First-principles data

compound, space group, case, method, remark, result, experiment
BeB2O4, I-4, -, DFT (r2SCAN), -, mass per unit volume 3.25 g/cc; energy above the lowest-energy combination of other phases 62 meV per atom; E_coh per atom 6.58 eV/atom, -
potassium sodium bromide (KNa3Br4), Pm-3m, -, DFT-LDA, -, mixing energy relative to NaBr and KBr in the Fm-3m structure 33.80 meV per atom, -
uranium beryllium carbide (U2BeC2), I4/mmm, -, DFT (r2SCAN), -, mass per unit volume 12.26 g/cc; E_coh per atom 6.25 eV/atom; total density of states (TDOS) at EF 0.854 per eV per atom, -
cesium lithium aluminum arsenide (Cs2LiAlAs2), Ibam, -, DFT (PBEsol), -, mass per unit volume 4.39 g/cc, -
strontium manganese nitride (Sr3MnN3), P6_3/m, -, DFT (r2SCAN), -, E_form -0.88 eV/atom, -
rock-salt KBr, Fm-3m, -, BLYP, -, static relative permittivity 6.0, static permittivity = 4.78 (NaCl structure)
tetragonal silicon disulfide, -, -, DFT (PBEsol), -, cell volume per atom 21.7 Å^3/atom, volume = 21.34 Å³/atom (diffraction)
theta-tantalum nitride, -, -, DFT (PBE), -, mass per unit volume 14.82 g/cc; E_coh per atom 7.84 eV/atom; total density of states (TDOS) at EF 0.03 per eV per atom, "TaN (hexagonal, P-62m): cohesive energy = 7.8 eV per atom (atomization enthalpy at 298 K, thermochemical cycle); TaN (ε, hexagonal, P-62m): density = 13800 kg/m³, or 13.8 g/cm³"
BCl4Na, I-42m, -, hybrid DFT (HSE06), -, theoretical band gap 6.75 eV, -
sodium copper sulfide (NaCu4S4), P-3m1, -, r2SCAN+rVV10, -, charge-current spin polarization Pj (majority spin positive) 0.0 %; root mean square Fermi velocity 4.61 10⁵ m/s; smallest principal plasma frequency 0.28 eV; electron mean free path–resistivity product λρ_0 27.5 10⁻¹⁶ Ω m²; best-axis ρλ product 18.4 10⁻¹⁶ Ω m²; largest principal value of the plasma frequency tensor 3.53 eV, -
lithium cobalt nitride (Li5CoN3), C2/m, no spin, DFT (r2SCAN), -, mass per unit volume 2.84 g/cc; E_coh per atom 3.36 eV/atom; total density of states (TDOS) at EF 0.338 per eV per atom, -
TaPdAu2 intermetallic, Pmmn, -, DFT (r2SCAN), -, cell volume per atom 16.5 Å^3/atom, -
rubidium thallium chloride (RbTl4Cl5), C2/m, -, r2SCAN+rVV10, -, cell volume per atom 33.9 Å^3/atom, -
Zr2HfCN2, I4/mmm, -, PET-OMAD-S (machine-learned potential), without LO-TO splitting, top zone-centre optical mode 584 cm-1, -
potassium copper zirconium sulfide (KCuZrS3), Cmcm, -, DFT (r2SCAN), -, energy to release solid elemental sulfur 1.77 eV per S atom; mass fraction released as S in the first step 7.4 %, -
PtIn2, Fm-3m, -1% biaxial strain in the (001) plane, PET-OMat-S (machine-learned potential), without LO-TO splitting, top zone-centre optical mode 131 cm-1, -